DFT results

When C5H4N2O5Pb in P2_1/c is calculated with HSE, the calculated energy band gap is 3.84 eV.

We ran HSE on Cu3NpBr8 in R-3m and found that its calculated energy band gap is 0.00 eV.

When AgZn2I5 in P1 (P = 4.5 GPa) is calculated with r²SCAN+D3(BJ)-ATM, the calculated energy band gap is 2.54 eV.

When beta-SnS in Cmcm is calculated with r²SCAN+rVV10, the calculated energy band gap is 0.30 eV. In the lab, SnS (Pnma) shows a band gap of 1.1 eV.

When Ti3V2N4 in C2/m (P = 4 GPa) is calculated with TM, the calculated energy band gap is 0.00 eV.

When Zn3S2Te in P3m1 (-1.5% biaxial strain in the (0001) plane, other dimensions held) is calculated with PBEsol0, the calculated energy band gap is 1.84 eV.

When ZrV3CN3 in Amm2 is calculated with TM, the calculated energy band gap is 0.00 eV.

When the (11-20) surface of MgCd2SSe2 in P3m1 (7.8 Å thick) is calculated with HISS+SOC, the calculated energy band gap is 2.74 eV.

When wurtzite-stannite Cu2MgSiS4 is calculated with an optimally tuned hybrid with spin-orbit coupling, the calculated energy band gap is 3.45 eV. Experimentally, Cu2MgSiS4 (Pmn21) has a band gap of 3.2 eV (powder, UV/Vis/NIR diffuse reflectance).

When the (010) surface of Sr2SiO4 in Fddd (7.6 Å film) is calculated with HISS, the calculated energy band gap is 4.32 eV.

We ran HSE on AgBiTe2 in R-3m and found that its calculated energy band gap is 0.29 eV. As measured, AgBiTe2 (rocksalt (B1), Fm-3m) has a band gap of 0.3 eV.

We ran HSE on Sn2Re2STe7 in P3m1 and found that its calculated energy band gap is 0.00 eV.

When BaIrNiCu in R3m is calculated with optB86b-vdW, the calculated energy band gap is 0.00 eV.

When rock-salt TlBr in Fm-3m is calculated with DD-r²SCANH, the calculated energy band gap is 3.59 eV. In the lab, TlBr (Pm-3m) shows a band gap of 2.68 eV.

We ran r²SCAN+D3(BJ) on AgC2Se2O6F6 in P-1 and found that its calculated energy band gap is 0.00 eV.

We ran HSE on Sc2Se in I4/mmm (constrained to the Sc2Te lattice) and found that its calculated energy band gap is 0.00 eV.